Calculated properties

formula	space group	system	theory	result	experiment
orthorhombic LaBiAl2O6	Pmc2_1, #26	-	r²SCAN	density 7.52 g/cm³; energy above competing phases 34 meV/atom; cohesive energy 5.98 eV/atom	-
In2(BF4)F	C2/m	-	r²SCAN	density 4.23 g/cm³; cohesive energy 4.42 eV/atom	-
monoclinic SrBiF7	P2_1, #4	-	r²SCAN	density 4.60 g/cm³; energy above competing phases -49 meV/atom; cohesive energy 3.89 eV/atom	-
Lu4Zr4O3	I4/mmm	no spin	r²SCAN	density 9.15 g/cm³; cohesive energy 5.99 eV/atom; states at Fermi level 0.842 per eV per atom	-
orthorhombic Cs2Mo2O7	Cmce, #64	-	r²SCAN	density 4.19 g/cm³; cohesive energy 5.17 eV/atom	-
cubic LiPt2	Fd-3m, #227	-	PBE	density 12.83 g/cm³; energy above competing phases 52 meV/atom; cohesive energy 4.66 eV/atom; states at Fermi level 0.36 per eV per atom	-
monoclinic SnOBr2	C2/m, #12	-	r2SCAN+rVV10	density 5.08 g/cm³; energy above competing phases 84 meV/atom; cohesive energy 3.43 eV/atom	-
Sn2Nb2O7 pyrochlore	-	-	r²SCAN	density 5.94 g/cm³; energy above competing phases 144 meV/atom; cohesive energy 5.80 eV/atom	-
Ba3CaMn3O9	P-6m2	-	r2SCAN+U	density 5.65 g/cm³	-
TiO2-B	-	-	r²SCAN	density 3.699 g/cm³; mean distance to the nearest neighbour 1.856 Å; lattice constant a 12.21 Å; lattice constant b 3.744 Å; lattice constant c 6.560 Å; β of the conventional cell 107.0 °	density 3.73 g/cm³ (TiO2(B), monoclinic), a = 12.197, b = 3.754, c = 6.535 Å (on the paper's own axes)
orthorhombic CaAuGa	Pnma, #62	-	r²SCAN	density 8.01 g/cm³; cohesive energy 3.55 eV/atom; states at Fermi level 0.41 per eV per atom	-
orthorhombic HgS	Pnma, #62	-	r2SCAN+rVV10	density 7.93 g/cm³; cohesive energy 2.13 eV/atom	HgS (phase not stated): cohesive energy 391 kJ/mol (heats of formation); HgS (α (red), P3121): density 8.17 g/cm³
orthorhombic BaCoS2	Cmcm, #63	-	r2SCAN+rVV10	density 4.63 g/cm³; energy above competing phases -1 meV/atom; cohesive energy 4.82 eV/atom	-
corundum-type Ir2O3	-	-	r²SCAN	density 13.06 g/cm³; cohesive energy 5.03 eV/atom	-
rhombohedral Cs2NaVF6	R-3m, #166	-	r²SCAN	density 4.39 g/cm³; energy above competing phases -28 meV/atom; cohesive energy 4.45 eV/atom	-
antifluorite K2ReCl6	Fm-3m, #225	-	r2SCAN+rVV10	density 3.45 g/cm³; cohesive energy 3.60 eV/atom	density 3.34 g/cm³
orthorhombic Ba2Rh3CuP4	C222, #21	-	r²SCAN	density 6.48 g/cm³; energy above competing phases 40 meV/atom; cohesive energy 4.73 eV/atom; states at Fermi level 0.63 per eV per atom	-
hexagonal ScPdGe	P-62m, #189	-	r²SCAN	density 7.25 g/cm³; energy above competing phases -62 meV/atom; cohesive energy 4.98 eV/atom; states at Fermi level 0.59 per eV per atom	-
LiAgO2	Cm	-	r2SCAN+rVV10	density 5.15 g/cm³; cohesive energy 3.47 eV/atom	-
Mn3TiO6	R3	-	r2SCAN+U	density 4.84 g/cm³; energy above competing phases 24 meV/atom	-
NbVP2S6	C2	-	r²SCAN	density 3.20 g/cm³; energy above competing phases 118 meV/atom; cohesive energy 4.25 eV/atom	-
Zr3InN4	Pm-3m	-	PBEsol	density 7.616 g/cm³; mean distance to the nearest neighbour 2.297 Å; lattice constant a 4.593 Å; mean distance from Zr to its 6 nearest neighbours 2.297 Å; mean distance from In to its 6 nearest neighbours 2.297 Å	-
monoclinic GaSe	C2/m, #12	-	HSE06+D3	density 4.74 g/cm³	GaSe (hexagonal, layered): density 5.03 g/cm³
orthorhombic ReO2	-	-	r²SCAN	density 11.61 g/cm³; energy above competing phases -75 meV/atom; cohesive energy 6.05 eV/atom	density 11.4 g/cm³ (orthorhombic, high-temperature form)